First-principles data

Formula; Space group; Case; Theory; Remark; Result; measured
Si3CSn2; #156; substitutional indium on the silicon site (next to 1 Si and 3 Sn), on 1 of 12 sublattice sites; GGA-PBEsol; -; N(E) within ~0.4 eV of E_F 0.233 states/eV per atom; -
Ca3In2As4; #58; gap: G0W0, wavelength: 589, thickness: 500; r2SCAN with independent particles and G0W0's gap, where absorption reaches 1 per μm; -; photon energy at α = 1 × 10⁴ cm⁻¹ 1.24 eV; -
CaB2C2; #140; nonmagnetic calculation; r²SCAN; -; ΔE_f -0.42 eV/atom; -
CaGd2O4; #227; -; r²SCAN; -; net spin moment 0.00 μ_B/atom; -
hcp elemental magnesium; #194; -; CHGNet 0.3.0 (machine-learned potential); -; lowest optical phonon frequency at Γ (imaginary shown as negative) 85.67 cm⁻¹; -
Ag2InAu; #123; -; r2SCAN+rVV10+SOC; -; theoretical E_g 0.00 eV; -
thorium oxide telluride; #129; nonmagnetic calculation; r2SCAN+rVV10; -; volume per atom 21.7 Å^3/atom; ThOTe (P4/nmm): volume = 21.27 Å³/atom (100 K, diffraction)
ZnTe; F-43m; -1% biaxial strain in the (110) plane; RPBE; -; theoretical E_g 1.51 eV; unstrained ZnTe (F-43m): band gap = 2.3 eV (bulk)
MnGeF8; Imm2; -; r2SCAN+U; -; net spin moment 0.00 μ_B/atom; -
β-sodium ferrite; -; -; GGA-PBE; -; "crystal density 3.33 g cm⁻³; energy above the convex hull of competing phases -113 meV per atom; energy of cohesion 4.59 eV/atom"; density = 3.36 g/cm³ (β, orthorhombic, calculated from X-ray cell)
K2TlLu3O6; #12; -; HSE; -; net spin moment 0.00 μ_B/atom; -
Li2TiCl4; #74; -; r²SCAN; -; theoretical E_g 0.93 eV; -
Na2HgI4; P-42m; -; r²SCAN; -; theoretical E_g 2.31 eV; -
potassium metastannate (120) surface; #62; -; r²SCAN; -; surface energy γ 0.64 J/m2; -
Ga6Te3SeS2; -; 2D form; GGA-PBE; doubtful; conduction band minimum below the vacuum level 4.51 eV; -
tau-boride Hf2Ni21B6; -; -; r²SCAN; -; ΔE_f -0.38 eV/atom; -